First-principles data

Cu₂FeO₉Sr₃ (space group P3̄m1, No. 164) by r2SCAN → bulk elastic modulus 148 GPa
Pd₇Ti (space group I4/mmm, No. 139) by r2SCAN → bulk elastic modulus 187 GPa
AlCV₂ (space group R3m, No. 160) by PET-OMAD-S (machine-learned potential) → bulk elastic modulus 169 GPa; vs observed: AlCV2 (P63/mmc): bulk modulus = 201 GPa (powder, synchrotron X-ray diffraction in diamond-anvil cell)
La3Ni2Ga3 (space group C2/m) by r2SCAN → bulk elastic modulus 65 GPa
Ba₂MgSr₂ (space group I4/mmm, No. 139) by r2SCAN → bulk elastic modulus 12 GPa
Ga₂Lu (space group Imma, No. 74) by r2SCAN → bulk elastic modulus 86 GPa
AlB₂Fe₂Ir₂Mn₂ (space group Cmmm, No. 65) by r2SCAN → bulk elastic modulus 235 GPa
AlFeMn (space group P4/nmm, No. 129) by PBEsol → bulk elastic modulus 179 GPa
Au₂NiZn₂ (space group C2/m, No. 12) by r2SCAN → bulk elastic modulus 147 GPa
In₂Pd₃PtTe₆ (space group P3̄m1, No. 164) by r2SCAN+rVV10 → bulk elastic modulus 52 GPa
Na2TiGeO5 (space group P4/nmm) by r2SCAN → bulk elastic modulus 94 GPa
CMoV (space group P3m1, No. 156) by PBEsol → bulk elastic modulus 261 GPa